DFT results

## (110)-oriented PdAu4In2 surface (Cmmm), terminated by half a layer of Au, with AuIn beneath
r²SCAN results
mean in-plane tensile surface stress: 1.2 N/m

## Ta2N (P-31m), biaxially strained by -0.75% in the (0001) plane
rSCAN results
DOS near E_F (about ±0.2 eV): 0.326 states/eV per atom

## WMo2NiB3 (Cmcm)
LDA results
cell volume per atom: 10 Å^3/atom

## C10H15N3O8 (P1)
TASK results
remark: doubtful
conduction-band effective mass: 8.01 mₑ

## Pd2RhTe4 (C2/m)
r²SCAN results
remark: metallic, and in good metals electrons carry most of the heat
B/G: 3.14
P-wave velocity V_P: 3.88 km s⁻¹
sound velocity v_T (shear mode): 1.84 km s⁻¹
Debye velocity: 2.07 km s⁻¹
Debye temperature (Θ_D): 217 K
minimum lattice thermal conductivity κ_min: 0.52 W/(m·K)

## CrB-type VB (Cmcm)
r²SCAN results
a-axis lattice constant: 3.030 angstrom
lattice constant b: 8.005 angstrom
lattice parameter c: 2.957 angstrom
density ρ: 5.718 g cm⁻³
average nearest-neighbor distance: 2.005 angstrom
shortest V–neighbor distance in the first coordination shell: 2.224 angstrom
experiment: a = 3.062, b = 8.05, c = 2.973 Å (295 K, diffraction, on the paper's own axes), density 5.44 g/cm³ (CrB type, pycnometry)

## Gd2V2O7 (Fd-3m)
r²SCAN results
cell volume per atom: 12 Å^3/atom

## Ca5Cr3O12Cl (P6_3)
HSE06 results
magnitude of the largest Cr magnetic moment within atomic spheres: 0.77 μB

## SrZn2In (Pmma)
r²SCAN results
3d-projected electron count per Zn site in the occupied bands: 10
E_F-referenced center of mass of the occupied Zn 3d partial DOS: -7.61 eV
5s-projected electron count per In site in the occupied bands: 1.6
E_F-referenced center of mass of the occupied In 5s partial DOS: -5.31 eV
5p-projected electron count per In site in the occupied bands: 3.0
E_F-referenced center of mass of the occupied In 5p partial DOS: -1.97 eV

## Ni4Pt2O9 (P-3c1)
HSE06 results
magnitude of the largest Ni magnetic moment within atomic spheres: 1.64 μB

## brownmillerite Sr2ScGaO5, Ni atom occupying a Sc lattice site (NiSc)
r2SCAN with HSE06 band edges results
E(+1/0) - E_VBM: 0.83 eV
E_CBM - E(+1/0): 3.68 eV
E(0/-1) - E_VBM: 2.09 eV
E_CBM - E(0/-1): 2.41 eV

## Heusler CuAuZn2 (Fm-3m), temperature: 300
self-consistent phonons (a learned potential corrected by r2SCAN, on DFT's structure as the potential relaxed it when warm) results
lowest static phonon frequency in the supercell at room temperature (SCPH, r2SCAN-corrected potential): -8 cm⁻¹
static-limit frequency of the lowest-lying mode that doubles the unit cell, from SCPH at room temperature with a machine-learned potential corrected to the r2SCAN level: 21 cm⁻¹
lowest static optical phonon frequency at Γ (SCPH, r²SCAN-corrected potential, 300 K): 101 cm⁻¹
anharmonicity measure σ including zero-point motion at room temperature from SCPH with an r2SCAN-corrected potential: 0.40
SCPH volume V at room temperature with an interatomic potential corrected to the r2SCAN level: 14.41 Å^3/atom
F_vib(300 K, SCPH, r2SCAN-corrected MLIP): -54.1 meV per atom
experiment: volume 14.26 Å³/atom (diffraction)

## Sr4N2IBr (R-3m)
diffusion Monte Carlo on cohesion (with LDA's fixed nodes) results
E_coh (DMC): 3.79 eV per atom

## Au3Ag6In2 (C2/m)
r2SCAN+rVV10 results
formation energy: -0.1 eV per atom

## hexagonal rhenium(10-10) on tetragonal barium tritelluride (100)
r2SCAN+rVV10 results
remark: this method failed a lab check: work of separation
work of separation (WoS): 2.26 J m-2

## Ag2GaBSe4 (I-4)
r2SCAN with spin–orbit coupling results
σ_a/τ (undoped, 900 K): 0.0029 ×10¹⁸ per Ω m s
conductivity-to-relaxation-time ratio (undoped, c direction, 900 K): 0.0029 ×10¹⁸ per Ω m s

## SrAu3In6 (P2_1/m)
r²SCAN results
density of states at the Fermi energy: 0.40 per eV per atom

## Cs2Li2SiTe4 (P-1)
r2SCAN+rVV10 results
Si–Te nearest-neighbor distance: 2.47 angstrom
Li–Te nearest-neighbor distance: 2.71 angstrom
Cs–Te nearest-neighbor distance: 3.75 angstrom

## C18H10Ca2CuO14 (P-1)
r2SCAN+rVV10 results
3d-projected electron count per Cu site in the occupied bands: 9.3
occupied Cu 3d band centre relative to the VBM: -1.95 eV
1s-projected electron count per H site in the occupied bands: 0.6
occupied H 1s band centre relative to the VBM: -6.08 eV
2p-projected electron count per C site in the occupied bands: 2.5
occupied C 2p band centre relative to the VBM: -5.06 eV

## C9H10ClCuNO3P (P-1)
r2SCAN+rVV10 results
E_above_hull: 311 meV per atom
cohesion energy: 4.71 eV per atom
density ρ: 1.85 g cm⁻³

## (100)-oriented C3H9Cl3MnN2O2 surface (Pca2_1), H-terminated, with H beneath, from the bulk band edges
HSE06 results
surface electron affinity (EA): 1.1 eV

## Ac3InGa5O14 (P321)
r²SCAN results
density of states at the Fermi energy: 0.45 per eV per atom

## I4/m Nb5Se4(110) on P-4m2 Si3Ge(210) [diamond structure (310)]
r2SCAN+rVV10 with HSE06 band edges results
remark: this method failed a lab check: a barrier's change between two metals on one substrate
electron injection barrier: 0.60 eV
hole injection barrier: 0.23 eV

## Ni7Ir (Fm-3m)
r²SCAN results
cell volume per atom: 11 Å^3/atom